Computed values

FrAgF₅ in C2/m, #12 (+2% biaxial strain in the (010) plane) was studied in r²SCAN, where its unit-cell parameter a equals 11.45 Å, its lattice parameter b equals 4.201 Å, its c equals 7.171 Å, its mass per unit volume equals 5.247 g/cm^3, its average nearest-neighbour interatomic distance equals 2.138 Å and its shortest F–neighbor distance in the first coordination shell equals 1.910 Å. Hf₂ZrS₆ in C2/m, #12 was studied in r2SCAN+rVV10, where its elastic tensor component C44 equals 33.6 GPa, its elastic tensor component C55 equals 38.9 GPa, its elastic tensor component C66 equals 29.0 GPa, its elastic tensor component C15 equals 22.6 GPa, its elastic tensor component C25 equals 9.6 GPa and its elastic tensor component C35 equals 33.0 GPa. Sc₂AlGe in P2₁/m, #11 was studied in r²SCAN, where its Sc 3d PDOS at E_F (states/eV/Sc atom) equals 0.91, its Al 3p PDOS at E_F (states/eV/Al atom) equals 0.27, its Ge 4s PDOS at E_F (states/eV/Ge atom) equals 0.008 and its Ge 4p PDOS at E_F (states/eV/Ge atom) equals 0.15. NiAs-type scandium monotelluride was studied in r²SCAN, where its modulus of rigidity (G) equals 37 GPa and its modulus of elasticity equals 95 GPa. C₁₂H₁₀CuN₂O₆ in Cc, #9 was studied in r2SCAN+rVV10, where its energy offset ΔE to the next same-spin valence band equals 0.11 eV. HfZrTaNbSn₂ in Aem2, #39 was studied in PET-OMAD-S (machine-learned potential), where its V/N equals 21 Å³ per atom. theta-aluminum oxide was studied in rigid-ion Morse (force field), where its V/N equals 9 Å³ per atom. When it is measured, the volume is 9.37 Å³/atom (diffraction). Within r²SCAN, schoenite (K₂Mg(SO₄)₂·6H₂O) is found to have a 3p orbital population per K atom (occupied states) of 6.0, a centre of gravity of the occupied K 3p states with respect to the top of the valence band of -10.95 eV, a 1s orbital population per H atom (occupied states) of 0.4, a centre of gravity of the occupied H 1s states with respect to the top of the valence band of -6.72 eV, a 3p orbital population per S atom (occupied states) of 1.2 and a centre of gravity of the occupied S 3p states with respect to the top of the valence band of -5.52 eV. The (011̄2) face of Ti₂Ni₉Si in R3̄m, #166 (no spin) was studied in r²SCAN, where its γ_surf equals 2.4 J/m2. Within r2SCAN+U, BaSrNiWO₆ in F4̄3m, #216 is found to have a principal EFG component V_zz at the Ba site of 0.00 ×10²¹ V/m², a principal EFG component V_zz at the Sr site of 0.00 ×10²¹ V/m², a principal EFG component V_zz at the Ni site of 0.006 ×10²¹ V/m², a η of the EFG at Ni of 0.00, a magnitude of the Ni quadrupole coupling constant of 0.024 MHz and a highest-frequency Ni NQR line of 0.012 MHz. Within r²SCAN, Pd₃PtAl₄ in R3, #146 is found to have an unscreened plasma frequency of 3.60 eV, a root-mean-square Fermi velocity of 5.64 ×10⁵ m/s, an interconnect figure of merit ρλ of 22.7 ×10⁻¹⁶ Ω m², a minimum plasma frequency of 3.50 eV, a max. plasma freq. of 3.81 eV and a resistivity scaling figure of merit ρλ for the best axis of 20.8 ×10⁻¹⁶ Ω m². Sc₂Zr₂Cd in I4/mmm, #139 was studied in MACE-MPA-0 (machine-learned potential) (remark: without LO-TO splitting), where its highest phonon wavenumber at q = 0 (without LO–TO splitting) equals 169 1/cm. Within HSE06+SOC, electron carriers in ZnGeSe₂ in P3m1, #156 is found to have a max. power factor/τ (T = 300 K) of 21 ×10¹⁰ W/(m K² s), a max. power factor/τ (T = 600 K) of 60 ×10¹⁰ W/(m K² s) and a max. power factor/τ (T = 900 K) of 100 ×10¹⁰ W/(m K² s). Within r2SCAN+rVV10, the (001) face of SrGa₂Te₄ in Cccm, #66 (a half-occupied layer of Sr termination above Te) is found to have a surface energy averaged over both terminations of 0.51 J/m2, an energy of occupied surface states above the valence band maximum of 0.18 eV and a mean direction-averaged surface stress (tensile positive) of -0.1 N/m. Within r²SCAN, ZrRhGa2 in Cmcm is found to have an unscreened free-carrier plasma energy ħω_p of 4.18 eV, a smallest principal Drude plasma energy ħω_p of 3.19 eV, a position of the lowest plasmon resonance of 16.96 eV, a total solar absorptance of an opaque surface of 45 %, a VLT (10 nm film) of 27 % and a width of the hyperbolic region of 0.00 eV. CaSF in Cmce, #64 was studied in r2SCAN shifted to the HSE06 gap, where its calculated absorption onset energy minus bandgap equals 0.89 eV, its threshold energy for direct absorption of 10 per micrometer equals 4.77 eV, its α_dir(589 nm) equals 0.00 per μm and its limiting efficiency of a 0.5-micrometre-thick solar cell based on the direct absorption spectrum equals 1.4 %. Within MS1, MgLaYAl in F4̄3m, #216 is found to have a ΔE_f of -0.3 eV atom⁻¹. A vacant Bi site (Va_Bi) in BiSc(BO₃)₂ in R3̄, #148 (in the growth that favours it most) was studied in r2SCAN with HSE06 band edges, where its formation energy at the VBM for charge state +1 equals 6.33 eV, its formation energy at the VBM for charge state 0 equals 7.22 eV, its formation energy at the VBM for charge state -1 equals 7.54 eV, its formation energy at the VBM for charge state -2 equals 7.58 eV and its formation energy at the VBM for charge state -3 equals 8.89 eV. The 119Sn Mössbauer parameters of Zr₁₀CuSn₇ in P3̄1m, #162 was studied in r²SCAN, where its mean IS (vs. CaSnO₃ or SnO₂) equals 1.72 mm/s. Ti₃O₃N₂ in Cm, #8 was studied in r²SCAN, where its m*_h,b equals 1.4 m0, its hole mass 6° off the ab-plane normal equals 2.0 m0 and its m_h* (6° from a) equals 4.2 m0. TiPd₂ in I4/mmm, #139 was studied in LDA, where its lowest zone-centre optic mode frequency (negative when imaginary) equals 146.5 1/cm. LuSc2N3 in P-3m1 was studied in HSE, where its calculated smallest direct gap equals 1.80 eV and its calculated E_g^SOC equals 0.82 eV. HgGa₄Sb₄Te in R3m, #160 (at 600 K) was studied in r2SCAN+rVV10, where its lattice thermal conductivity (κ_l) along [100] equals 1.8 W/(m K), its lattice thermal conductivity along [010] equals 1.8 W/(m K) and its LTC along the c-axis equals 0.50 W/(m K). Within r²SCAN, barium metavanadate in C2/m, #12 (remark: elastically unstable) is found to have an elastic tensor component C11 of 14.8 GPa, an elastic tensor component C12 of 1.8 GPa, an elastic tensor component C13 of 17.0 GPa, an elastic tensor component C22 of 124 GPa, an elastic tensor component C23 of 23.4 GPa and an elastic tensor component C33 of 47.1 GPa. CaFeSi₃ in I4mm, #107 was studied in r²SCAN, where its magnetic moment per atom equals 0.0 μB/atom. Within r²SCAN, Zr2Co6C in Fm-3m is found to have a μ_0M of 0.22 T and a degree of spin polarisation at the Fermi energy of -82 %. Within rVV10, an atomically thin sheet of TiS₂I₂ in C2/m, #12 (3 layers) is found to have a cleaving energy of 0.3 J/m2. Mg₅InGa₆ in Immm, #71 was studied in r²SCAN, where its principal EFG component V_zz at the In site equals 4.58 ×10²¹ V/m², its η of the EFG at In equals 0.85, its magnitude of the In quadrupole coupling constant equals 85.5 MHz and its highest-frequency In NQR line equals 13.4 MHz. Within r2SCAN+rVV10 with HSE06 band edges, a vacant Na site (Va_Na) in C₂H₈NNaO₆P₂ in P1̄, #2 (in equilibrium with the phases into which the crystal would decompose) (remark: further charges may be stable) is found to have a formation energy at the VBM for charge state 0 of 2.37 eV and a formation energy at the VBM for charge state -1 of 4.40 eV. Within r2SCAN+rVV10, the (101) face of CuCd₂GaSe₄ in I4̄2m, #121 (a half-occupied layer of Cu termination above Se, from the bulk band edges) is found to have a surface ionization potential (IP) of 5.3 eV. Within r2SCAN+rVV10, K₂CdPo₂ in Ibam, #72 is found to have a principal EFG component V_zz at the K site of -0.69 ×10²¹ V/m², a η of the EFG at K of 0.82, a magnitude of the K quadrupole coupling constant of 1.00 MHz, a highest-frequency K NQR line of 0.554 MHz, a principal EFG component V_zz at the Cd site of 0.56 ×10²¹ V/m² and a η of the EFG at Cd of 0.59. K₄CdPd₃O₈ in C2/m, #12 was studied in r²SCAN, where its electron density-of-states effective mass equals 1.8 m0, its effective density of states at the conduction band edge at 300 K equals 5.9e+19 per cm³, its splitting between the lowest and second-lowest conduction bands equals 0.25 eV, its effective mass (holes) equals 2.0 m0, its DOS effective mass m*_DOS (holes) equals 2.3 m0 and its valence band effective density of states N_v at 300 K equals 8.6e+19 per cm³.